DFT results

MnNb4O12 in P1
functional: r2SCAN+U
distance to the next valence band of its spin: 0.04 eV

Ba3Ca3Ag4 in Amm2
functional: r²SCAN
bulk modulus: 24 GPa

TiSn9O20 in C2/m, mobile electrons
functional: r2SCAN + spin-orbit coupling
highest power factor over relaxation time (300 K): 2.1 ×10¹⁰ W/(m K² s)
highest power factor over relaxation time (600 K): 5.8 ×10¹⁰ W/(m K² s)
highest power factor over relaxation time (900 K): 9.6 ×10¹⁰ W/(m K² s)

Sc4Ni2PdAg in R-3m
functional: r²SCAN
interband ε2 (0.5 eV): 42
interband ε2 (0.75 eV): 16
interband ε2 (1 eV): 8.5
interband ε2 (1.25 eV): 7.6
interband ε2 (1.5 eV): 7.7
interband ε2 (2 eV): 8.9

Y2Zn7Al in P4mm, (112) surface
functional: r²SCAN
remark: on the ZnAl side of (112), next to Y and Zn
energy of NH3's fragments side by side in r2SCAN: -1.52 eV

zirconium pyroarsenate in P2_1
functional: r²SCAN
formation energy: -2.0 eV/atom

Sc3GaC in Pm-3m, neutral vacant scandium site, scandium chemical potential at its upper limit
functional: r²SCAN
unrelaxed formation energy: 5.10 eV
change of net moment: 0.0 μB

Te-Si glass (28 at.% Si, balance Te)
functional: r2SCAN+rVV10
remark: a learned potential made the glass
density: 4.546 g/cm³
Young's modulus: 15.342 GPa
mean coordination: 2.570
mean bond length: 2.570 Å
formation energy: 0.023 eV/atom

Si0.6Hf0.4O1.45N0.36 deposited on GaN
functional: dielectric-dependent PBE0
remark: a learned potential made the glass
calculated insulator gap: 6.304 eV

NiPdO3 in R-3
functional: r2SCAN+U
mean phonon frequency (Ni): 224 cm-1
mean phonon frequency (Pd): 268 cm-1
mean phonon frequency (O): 482 cm-1

La5Ni2Au in I4/mcm
functional: r²SCAN
shear modulus: 6.9 GPa
Young's modulus: 19.9 GPa
Poisson ratio: 0.43
density: 7.78 g/cm³
hydrostatic bulk modulus: 49.5 GPa
universal anisotropy index: 0.40

Ba2Sr2P2O in I4/mmm, (100) surface, 9.6 Å thick
functional: r2SCAN+D4
surface ionization energy: 2.2 eV

Sc6WSb2 in P-62m
functional: r²SCAN
colour CIELAB (L*): 74
colour CIELAB (a*): 9
colour CIELAB (b*): 3
colour CIELAB (C*): 9

Tl2ZnI4 in P2_1
functional: r2SCAN and r2SCAN+rVV10
remark: signs depend on the cell's orientation
electrons' part of the Pockels coefficient (r22): 1.67 pm/V
electrons' part of the Pockels coefficient (r32): -0.66 pm/V
electrons' part of the Pockels coefficient (r43): -0.69 pm/V
electrons' part of the Pockels coefficient (r12): -0.34 pm/V
electrons' part of the Pockels coefficient (r61): -0.35 pm/V
electrons' part of the Pockels coefficient (r52): 0.04 pm/V

Mg3FeO4 in Fmmm
functional: r2SCAN+U
distance to the next valence band of its spin: 1.09 eV

Ti3Pt5 on diamond(001)
functional: r²SCAN
interface energy: 3.94 J/m²

In2GeTe4 in I-42m
functional: r2SCAN + spin-orbit coupling
remark: The undoped crystal's own electrons and holes change the coefficient by 10 μV/K or more up to 10¹⁹ per cm³ at 300 K, up to 10²⁰ at 600 K and up to 10²⁰ at 900 K, and the second set's often at heavier doping and lower temperature too. Those values, of which some even have their sign reversed, hang on the gap, and on giving electrons and holes the same relaxation time. r2SCAN usually makes a gap too narrow. HSE06 gives these bands a gap of 0.29 eV
undoped Seebeck coefficient (a, 300 K): -2 μV/K
undoped Seebeck coefficient (a, 600 K): 1 μV/K
undoped Seebeck coefficient (a, 900 K): 2 μV/K
undoped Seebeck coefficient (c, 300 K): -120 μV/K
undoped Seebeck coefficient (c, 600 K): -137 μV/K
undoped Seebeck coefficient (c, 900 K): -144 μV/K

Ca2Mn3O8 in C2/m
functional: HSE06
sizes of the largest moments within atomic spheres (Mn): 2.65 μB
experimental value: ordered moment = 2 μB (for Mn, 4 K, neutron powder diffraction)

FeCo3Ga4 in P4/mmm, (001) surface, terminated by a half layer of Fe, with Ga beneath
functional: r²SCAN
tensile surface stress averaged over directions: 0.4 N/m

amorphous Hf67Nb33 oxide
functional: r2SCAN+rVV10
remark: a learned potential made the glass
harmonic heat capacity (100 K): 0.134 J/(g K)
harmonic heat capacity (150 K): 0.200 J/(g K)
harmonic heat capacity (200 K): 0.252 J/(g K)
harmonic heat capacity (250 K): 0.291 J/(g K)
harmonic heat capacity (300 K): 0.320 J/(g K)
harmonic heat capacity (400 K): 0.357 J/(g K)

SrTi(BO3)2 in R-3
functional: r²SCAN
elastic constant (C11): 288 GPa
elastic constant (C12): 82.9 GPa
elastic constant (C13): 79.4 GPa
elastic constant (C33): 119 GPa
elastic constant (C44): 36.6 GPa
elastic constant (C14): 17.9 GPa

LaY2Ga4 in Immm
functional: r²SCAN
reflectance (450 nm): 41 %
reflectance (550 nm): 41 %
reflectance (633 nm): 50 %
reflectance (650 nm): 51 %

CuMnGaSe3 in Cm
functional: r²SCAN
mean Bader basin volume (Cu): 15.3 Å³
mean Bader basin volume (Mn): 15.3 Å³
mean Bader basin volume (Ga): 14.9 Å³
mean Bader basin volume (Se): 30.5 Å³

La2Hf2O5Se2 in I4/mmm
functional: r²SCAN
volume: 19 Å³/atom